The element bromine has an ionization potential of 11.81 eV.

What is the ionization potential of sodium? It is 5.14 eV.